DFT results

Q: What does r²SCAN give for V12Ga3Ge [Pmmm]?
A: The maximum ρλ over the transport axes is 13.4 ×10⁻¹⁶ Ω m² and the current spin polarisation P is -16 %.

Task: estimate the PBEsol+DMFT at 600 K with a fixed double counting result for NiPt5Sb [#123].
Answer: DMFT magnetic-ion character of the band-edge states (lesser of the two edge values, 0 if there is no gap or a broad band defines it) 0.00 %

Q: What does r2SCAN+rVV10 with HSE06 band edges give for a ZrTe3(001)/AlF3(11-20) Schottky contact (remark: this method failed a lab check: a barrier's change between two metals on one substrate)?
A: The n-type Schottky barrier height is 2.09 eV and the p-type Schottky barrier height is 8.65 eV.

Q: What does r2SCAN+U give for Cu2FeO4 [I41/amd]?
A: The ε2 at 3 eV excluding the intraband (Drude) term is 7.7 and the ε2 at 5 eV excluding the intraband (Drude) term is 2.2.

Task: estimate the r²SCAN result for NdMnSi2 [#63].
Answer: mass density 5.72 g/cc, E_compound − E_competing phases -9 meV/atom and N(EF) 0.31 per eV per atom

Q: What does r2SCAN+U shifted to the HSE06 gap give for Ni7(TeO3)6Cl2 [#148]?
A: The long-wavelength index of refraction is 2.00, the ε_inf is 3.99, the real part of the complex refractive index at 589 nm is 2.05, the long-wavelength birefringence is 0.032, the optical birefringence at 589 nm is 0.037 and the Abbe value is 27.

Task: estimate the r²SCAN result for KLa2NbO6 [#12].
Answer: one-dimensional rms displacement of K atoms at 0 K 0.058 Å, one-dimensional rms displacement of La atoms at 0 K 0.032 Å, one-dimensional rms displacement of Nb atoms at 0 K 0.033 Å and one-dimensional rms displacement of O atoms at 0 K 0.059 Å

Task: estimate the r2SCAN with HSE06 band edges result for Li on Ca's site in SrCa3O4 [Pm-3m] (remark: further charges may be stable).
Answer: emission bandwidth at 300 K for electron capture by a center of charge 0 0.55 eV

Task: estimate the r2SCAN+SOC result for Ti2Cr3Mn [#166].
Answer: magneto-crystalline anisotropy energy density K_MCA -0.022 MJ/m³ and anisotropy energy E_ani -0.011 meV per magnetic atom

Task: estimate the r2SCAN+rVV10 result for NaLi2CeBi2 [#164].
Answer: electron occupation of the 5d subshell per cerium atom 1.9, electron occupation of the 4f subshell per cerium atom 1.2, occupied Ce 4f band center relative to the valence band maximum -0.26 eV, electron occupation of the 6s subshell per bismuth atom 1.7, occupied Bi 6s band center relative to the valence band maximum -10.36 eV and electron occupation of the 6p subshell per bismuth atom 4.3

Q: What does r2SCAN+rVV10 give for RbAuTe [Pmma] (at 300 K)?
A: The frequency below which phonons contribute 50% of κL is 26 1/cm and the frequency below which phonons contribute 90% of κL is 141 1/cm.

Task: estimate the r²SCAN result for LaMgON [#29].
Answer: shear elastic modulus 41.4 GPa, Young's modulus of elasticity 109 GPa, Poisson's ratio ν 0.32, mass density 5.10 g/cc, inverse volume compressibility 94.3 GPa and Ranganathan–Ostoja-Starzewski anisotropy index 0.83

Q: What does r²SCAN give for the vacancy-Zr pair (V(Si)–Zr(Si)) in alpha-quartz silica [#154] (remark: a lower state of Zr_Si–v_Si(+1) may be missing; Zr_Si–v_Si can rearrange into a lower defect)?
A: The ε(+1/0) − Ev is 0.30 eV.

Task: estimate the r²SCAN result for copper(II) selenide [#186].
Answer: cell volume per atom 20.1 A^3/atom
Experiment gives CuSe (P63/mmc) a volume of 19.31 Å³/atom (diffraction).

Task: estimate the PBEsol result for RbBrF [#139].
Answer: elastic-constant Debye temperature TD 166.4 K

Task: estimate the HSE06 result for Tl2AgF8 [C2/m].
Answer: largest unsigned sphere-projected magnetic moment among silver sites 0.62 μ_B

Q: What does r²SCAN give for BaCuAl2 [#166]?
A: The unscreened plasma frequency is 4.32 eV, the √⟨v_F²⟩ is 6.17 ×10⁵ m/s, the ρλ is 18.1 ×10⁻¹⁶ Ω m², the min. plasma freq. is 3.09 eV, the largest principal plasma frequency is 4.82 eV and the ρ0λ along the best axis is 15.6 ×10⁻¹⁶ Ω m².

Q: What does r2SCAN+DMFT at 600 K with a fixed double counting give for ScTiMn2Ge2 [#189] (double counting: fixed, bands: r2scan, kelvin: 600)?
A: The DMFT magnetic-ion character of the band-edge states (lesser of the two edge values, 0 if there is no gap or a broad band defines it) is 0.00 %.

Q: What does r²SCAN give for BaCa2Ge4 [#71]?
A: The real relative permittivity (n² − k²) at 633 nm is 9.4 and the Im(ε) at 633 nm is 10.

Q: What does rVV10 give for Ti2NbMoSe8 [#8]?
A: The cell volume per atom is 22.5 A^3/atom.

Task: estimate the r²SCAN result for NaBa3BiO6 [#167] (T/K = 600).
Answer: κL 1.7 W/(m K), lattice thermal conductivity κl in the absence of isotopic disorder 1.7 W/(m K), lattice thermal conductivity at a grain size of 100 nm 1.4 W/(m K), phononic thermal diffusivity 0.74 mm²/s, CV/V 2.31 MJ/(m³ K) and anharmonic phonon linewidth as a percentage of phonon frequency (weighted by heat capacity) 6.5

Task: estimate the r²SCAN result for Ruddlesden-Popper Sr2ZrO4 [I4/mmm].
Answer: ε_inf 3.88, n 1.97, Δn 0.026, reflectivity below the band gap 0.107, αel 12.7 Å³ per formula unit and max. polar LO freq. 738 1/cm

Q: What does r2SCAN+rVV10 give for KAg2RuBr8 [#2]?
A: The main component Vzz of the EFG tensor at Ru is 16.0 ×10²¹ V/m², the Ru quadrupolar asymmetry parameter ηQ is 0.48, the magnitude of e²qQ/h at the Ru site is 178 MHz and the highest-frequency Ru NQR line is 51.4 MHz.

Q: What does r2SCAN+U+rVV10 give for C4H12Mo5N2O16 [C2/c]?
A: The main component Vzz of the EFG tensor at N is -2.99 ×10²¹ V/m², the N quadrupolar asymmetry parameter ηQ is 0.89, the magnitude of e²qQ/h at the N site is 1.48 MHz and the highest-frequency N NQR line is 1.44 MHz.

Task: estimate the HSE06 result for Al2SiSe [I-42d].
Answer: computed direct gap Eg^dir 1.97 eV

Task: estimate the r2SCAN+D3(BJ)-ATM result for HgIn4As4O [#160] (remark: doubtful: it includes the strain energy of another functional's geometry).
Answer: formation energy from the elements -0.36 eV per atom

Task: estimate the r²SCAN result for ordered W0.5Mo0.5O2 [#2].
Answer: cell volume per atom 11.1 A^3/atom

Q: What does PBEsol give for the (100) facet of NiSn4 [#125] (6.3 Å thick layer) (remark: doubtful)?
A: The DOS near EF (about ±0.2 eV) is 0.257 states/eV per atom.

Task: estimate the r²SCAN result for Sc2Fe2GeSiC [#8].
Answer: largest magnetic moment from the spin density integrated over an atomic sphere 2.10 μ_B

Task: estimate the r²SCAN result for NbFe3Ga2 [#12].
Answer: nearest-neighbour Fe–Ga distance 2.49 Å and nearest-neighbour Nb–Fe distance 2.57 Å

Task: estimate the r²SCAN result for Ti7B10C2 [#166].
Answer: formation energy from the elements -1.08 eV per atom

Q: What does r²SCAN give for Li2Ca3PuO6 [#12]?
A: The effective electron mass at 10° to the ab-plane normal is 14 m0 and the electron effective mass along [010] is 17 m0.